HP-bismuth sesquioxide (Bi2O3) by DFT-r2SCAN -> isochoric heat capacity (50 K) 34.0 J/(mol K), isochoric heat capacity (100 K) 61.5 J/(mol K), isochoric heat capacity (200 K) 93.0 J/(mol K), isochoric heat capacity (298 K) 107.0 J/(mol K), isochoric heat capacity (600 K) 119.5 J/(mol K), isochoric heat capacity (1000 K) 123.0 J/(mol K) [measured: Bi2O3 (P21/c): heat capacity 114 J/(mol K) (298.15 K, evaluated compilation)]
La2Te2S (Cmc21) by r²SCAN+rVV10 -> isochoric heat capacity (50 K) 58.5 J/(mol K), isochoric heat capacity (100 K) 95.0 J/(mol K), isochoric heat capacity (200 K) 115.0 J/(mol K), isochoric heat capacity (298 K) 120.0 J/(mol K), isochoric heat capacity (600 K) 123.5 J/(mol K), isochoric heat capacity (1000 K) 124.5 J/(mol K)
tetragonal FeInO6Te (P4_2nm, #102) by r²SCAN+U -> isochoric heat capacity (50 K) 18.9 J/(mol K), isochoric heat capacity (100 K) 62.1 J/(mol K), isochoric heat capacity (200 K) 128.7 J/(mol K), isochoric heat capacity (298 K) 166.5 J/(mol K), isochoric heat capacity (600 K) 206.1 J/(mol K), isochoric heat capacity (1000 K) 217.8 J/(mol K)
AgMg2AlSe4 (I-42m) by r²SCAN+rVV10 -> isochoric heat capacity (50 K) 66.4 J/(mol K), isochoric heat capacity (100 K) 119.2 J/(mol K), isochoric heat capacity (200 K) 168.0 J/(mol K), isochoric heat capacity (298 K) 183.2 J/(mol K), isochoric heat capacity (600 K) 195.2 J/(mol K), isochoric heat capacity (1000 K) 197.6 J/(mol K)
rhombohedral hafnium chloronitride (HfNCl) (R-3m, #166) by r²SCAN+rVV10 -> isochoric heat capacity (50 K) 11.7 J/(mol K), isochoric heat capacity (100 K) 31.5 J/(mol K), isochoric heat capacity (200 K) 50.4 J/(mol K), isochoric heat capacity (298 K) 60.0 J/(mol K), isochoric heat capacity (600 K) 70.2 J/(mol K), isochoric heat capacity (1000 K) 72.9 J/(mol K)
monoclinic B2O6TiZn (P2_1/c, #14) by DFT-r2SCAN -> isochoric heat capacity (50 K) 16 J/(mol K), isochoric heat capacity (100 K) 55 J/(mol K), isochoric heat capacity (200 K) 118 J/(mol K), isochoric heat capacity (298 K) 157 J/(mol K), isochoric heat capacity (600 K) 212 J/(mol K), isochoric heat capacity (1000 K) 233 J/(mol K)
rhombohedral KO2Tl (R-3m, #166) by DFT-r2SCAN -> isochoric heat capacity (50 K) 22.4 J/(mol K), isochoric heat capacity (100 K) 49.6 J/(mol K), isochoric heat capacity (200 K) 78.0 J/(mol K), isochoric heat capacity (298 K) 88.4 J/(mol K), isochoric heat capacity (600 K) 96.8 J/(mol K), isochoric heat capacity (1000 K) 98.8 J/(mol K)
cubic O8Sr6U (Fm-3m, #225) by r²SCAN+U -> isochoric heat capacity (50 K) 74 J/(mol K), isochoric heat capacity (100 K) 180 J/(mol K), isochoric heat capacity (200 K) 291 J/(mol K), isochoric heat capacity (298 K) 332 J/(mol K), isochoric heat capacity (600 K) 363 J/(mol K), isochoric heat capacity (1000 K) 370 J/(mol K)
orthorhombic rubidium difluoroiodate (RbIO2F2) (Pca2_1, #29) by DFT-r2SCAN -> isochoric heat capacity (50 K) 51.0 J/(mol K), isochoric heat capacity (100 K) 81.6 J/(mol K), isochoric heat capacity (200 K) 111.6 J/(mol K), isochoric heat capacity (298 K) 126.0 J/(mol K), isochoric heat capacity (600 K) 141.6 J/(mol K), isochoric heat capacity (1000 K) 146.4 J/(mol K)
cubic zirconium dodecaboride (ZrB12) (Fm-3m, #225) by DFT-r2SCAN -> isochoric heat capacity (50 K) 10 J/(mol K), isochoric heat capacity (100 K) 36 J/(mol K), isochoric heat capacity (200 K) 103 J/(mol K), isochoric heat capacity (298 K) 164 J/(mol K), isochoric heat capacity (600 K) 261 J/(mol K), isochoric heat capacity (1000 K) 299 J/(mol K) [measured: heat capacity 116 J/(mol K) (UB12 type)]
rhombohedral As4Ga4HgS (R3m, #160) by DFT-r2SCAN -> isochoric heat capacity (50 K) 76 J/(mol K), isochoric heat capacity (100 K) 150 J/(mol K), isochoric heat capacity (200 K) 214 J/(mol K), isochoric heat capacity (298 K) 232 J/(mol K), isochoric heat capacity (600 K) 245 J/(mol K), isochoric heat capacity (1000 K) 248 J/(mol K)
MgZn2-type Cd2Yb by DFT-r2SCAN -> isochoric heat capacity (50 K) 47.7 J/(mol K), isochoric heat capacity (100 K) 65.7 J/(mol K), isochoric heat capacity (200 K) 72.3 J/(mol K), isochoric heat capacity (298 K) 73.8 J/(mol K), isochoric heat capacity (600 K) 74.4 J/(mol K), isochoric heat capacity (1000 K) 74.7 J/(mol K)
cubic FrO6Os2 (Fd-3m, #227) by DFT-r2SCAN -> isochoric heat capacity (50 K) 42.3 J/(mol K), isochoric heat capacity (100 K) 83.7 J/(mol K), isochoric heat capacity (200 K) 144.0 J/(mol K), isochoric heat capacity (298 K) 176.4 J/(mol K), isochoric heat capacity (600 K) 209.7 J/(mol K), isochoric heat capacity (1000 K) 218.7 J/(mol K)
rhombohedral BaO8Se2Zn (R-3, #148) by DFT-r2SCAN -> isochoric heat capacity (50 K) 54 J/(mol K), isochoric heat capacity (100 K) 115 J/(mol K), isochoric heat capacity (200 K) 185 J/(mol K), isochoric heat capacity (298 K) 223 J/(mol K), isochoric heat capacity (600 K) 272 J/(mol K), isochoric heat capacity (1000 K) 289 J/(mol K)
Ba3GaS4Cl (Pnma) by r²SCAN+rVV10 -> isochoric heat capacity (50 K) 86.4 J/(mol K), isochoric heat capacity (100 K) 152.1 J/(mol K), isochoric heat capacity (200 K) 197.1 J/(mol K), isochoric heat capacity (298 K) 210.6 J/(mol K), isochoric heat capacity (600 K) 220.5 J/(mol K), isochoric heat capacity (1000 K) 223.2 J/(mol K)
monoclinic CoK2O2 (P2_1/c, #14) by r²SCAN+U -> isochoric heat capacity (50 K) 33.5 J/(mol K), isochoric heat capacity (100 K) 70.0 J/(mol K), isochoric heat capacity (200 K) 98.0 J/(mol K), isochoric heat capacity (298 K) 109.5 J/(mol K), isochoric heat capacity (600 K) 120.0 J/(mol K), isochoric heat capacity (1000 K) 123.0 J/(mol K)
SrCaTe2 (P4/mmm) by r²SCAN+rVV10 -> isochoric heat capacity (50 K) 48.8 J/(mol K), isochoric heat capacity (100 K) 80.4 J/(mol K), isochoric heat capacity (200 K) 94.4 J/(mol K), isochoric heat capacity (298 K) 97.2 J/(mol K), isochoric heat capacity (600 K) 99.2 J/(mol K), isochoric heat capacity (1000 K) 99.6 J/(mol K)
cubic H6OsSr2 (Fm-3m, #225) by DFT-r2SCAN -> isochoric heat capacity (50 K) 32.4 J/(mol K), isochoric heat capacity (100 K) 59.4 J/(mol K), isochoric heat capacity (200 K) 86.4 J/(mol K), isochoric heat capacity (298 K) 111.6 J/(mol K), isochoric heat capacity (600 K) 164.7 J/(mol K), isochoric heat capacity (1000 K) 195.3 J/(mol K)
rhombohedral Ga2O6SnSr (R-3, #148) by DFT-r2SCAN -> isochoric heat capacity (50 K) 29 J/(mol K), isochoric heat capacity (100 K) 76 J/(mol K), isochoric heat capacity (200 K) 151 J/(mol K), isochoric heat capacity (298 K) 192 J/(mol K), isochoric heat capacity (600 K) 232 J/(mol K), isochoric heat capacity (1000 K) 243 J/(mol K)
Li3GaSiO5 (Pna21) by DFT-r2SCAN -> isochoric heat capacity (50 K) 13 J/(mol K), isochoric heat capacity (100 K) 50 J/(mol K), isochoric heat capacity (200 K) 123 J/(mol K), isochoric heat capacity (298 K) 169 J/(mol K), isochoric heat capacity (600 K) 222 J/(mol K), isochoric heat capacity (1000 K) 239 J/(mol K)
trigonal LaO6PdSb (P312, #149) by DFT-r2SCAN -> isochoric heat capacity (50 K) 27.9 J/(mol K), isochoric heat capacity (100 K) 68.4 J/(mol K), isochoric heat capacity (200 K) 131.4 J/(mol K), isochoric heat capacity (298 K) 168.3 J/(mol K), isochoric heat capacity (600 K) 207.0 J/(mol K), isochoric heat capacity (1000 K) 217.8 J/(mol K)
BiCoIrO6 (P42nm) by r²SCAN+U -> isochoric heat capacity (50 K) 26.1 J/(mol K), isochoric heat capacity (100 K) 71.1 J/(mol K), isochoric heat capacity (200 K) 136.8 J/(mol K), isochoric heat capacity (298 K) 172.8 J/(mol K), isochoric heat capacity (600 K) 208.8 J/(mol K), isochoric heat capacity (1000 K) 218.7 J/(mol K)
monoclinic CuLaSTe (P2_1/c, #14) by DFT-r2SCAN -> isochoric heat capacity (50 K) 40.0 J/(mol K), isochoric heat capacity (100 K) 71.6 J/(mol K), isochoric heat capacity (200 K) 90.4 J/(mol K), isochoric heat capacity (298 K) 95.2 J/(mol K), isochoric heat capacity (600 K) 98.8 J/(mol K), isochoric heat capacity (1000 K) 99.2 J/(mol K)
tetragonal dimanganese arsenide (Mn2As) (P4/nmm, #129) by DFT-r2SCAN -> isochoric heat capacity (50 K) 21.6 J/(mol K), isochoric heat capacity (100 K) 49.2 J/(mol K), isochoric heat capacity (200 K) 66.6 J/(mol K), isochoric heat capacity (298 K) 70.8 J/(mol K), isochoric heat capacity (600 K) 73.8 J/(mol K), isochoric heat capacity (1000 K) 74.4 J/(mol K)
monoclinic CaO6Te2Zn (C2/c, #15) by r²SCAN+rVV10 -> isochoric heat capacity (50 K) 52 J/(mol K), isochoric heat capacity (100 K) 105 J/(mol K), isochoric heat capacity (200 K) 166 J/(mol K), isochoric heat capacity (298 K) 197 J/(mol K), isochoric heat capacity (600 K) 232 J/(mol K), isochoric heat capacity (1000 K) 243 J/(mol K)
Ba2CuIrO6 (I4/m) by DFT-r2SCAN -> isochoric heat capacity (50 K) 48 J/(mol K), isochoric heat capacity (100 K) 109 J/(mol K), isochoric heat capacity (200 K) 177 J/(mol K), isochoric heat capacity (298 K) 208 J/(mol K), isochoric heat capacity (600 K) 237 J/(mol K), isochoric heat capacity (1000 K) 245 J/(mol K)
orthorhombic As4Sr5 (Cmce, #64) by r²SCAN+rVV10 -> isochoric heat capacity (50 K) 99.9 J/(mol K), isochoric heat capacity (100 K) 175.5 J/(mol K), isochoric heat capacity (200 K) 210.6 J/(mol K), isochoric heat capacity (298 K) 217.8 J/(mol K), isochoric heat capacity (600 K) 223.2 J/(mol K), isochoric heat capacity (1000 K) 224.1 J/(mol K)
trigonal disodium hexafluorotitanate (Na2TiF6) (P321, #150) by DFT-r2SCAN -> isochoric heat capacity (50 K) 42.3 J/(mol K), isochoric heat capacity (100 K) 98.1 J/(mol K), isochoric heat capacity (200 K) 161.1 J/(mol K), isochoric heat capacity (298 K) 188.1 J/(mol K), isochoric heat capacity (600 K) 214.2 J/(mol K), isochoric heat capacity (1000 K) 220.5 J/(mol K)
triclinic BiO4Zr (P-1, #2) by DFT-r2SCAN -> isochoric heat capacity (50 K) 21.6 J/(mol K), isochoric heat capacity (100 K) 52.8 J/(mol K), isochoric heat capacity (200 K) 97.2 J/(mol K), isochoric heat capacity (298 K) 119.4 J/(mol K), isochoric heat capacity (600 K) 140.4 J/(mol K), isochoric heat capacity (1000 K) 146.4 J/(mol K)
BaZnSnF6 (P3) by DFT-r2SCAN -> isochoric heat capacity (50 K) 61.2 J/(mol K), isochoric heat capacity (100 K) 123.3 J/(mol K), isochoric heat capacity (200 K) 182.7 J/(mol K), isochoric heat capacity (298 K) 203.4 J/(mol K), isochoric heat capacity (600 K) 218.7 J/(mol K), isochoric heat capacity (1000 K) 222.3 J/(mol K)
FeSn2F6 (P-1) by r²SCAN+U+rVV10 -> isochoric heat capacity (50 K) 58.5 J/(mol K), isochoric heat capacity (100 K) 120.6 J/(mol K), isochoric heat capacity (200 K) 182.7 J/(mol K), isochoric heat capacity (298 K) 203.4 J/(mol K), isochoric heat capacity (600 K) 218.7 J/(mol K), isochoric heat capacity (1000 K) 222.3 J/(mol K)
tetragonal CuGa3La (I4mm, #107) by DFT-r2SCAN -> isochoric heat capacity (50 K) 44.5 J/(mol K), isochoric heat capacity (100 K) 89.5 J/(mol K), isochoric heat capacity (200 K) 114.0 J/(mol K), isochoric heat capacity (298 K) 119.5 J/(mol K), isochoric heat capacity (600 K) 123.5 J/(mol K), isochoric heat capacity (1000 K) 124.0 J/(mol K)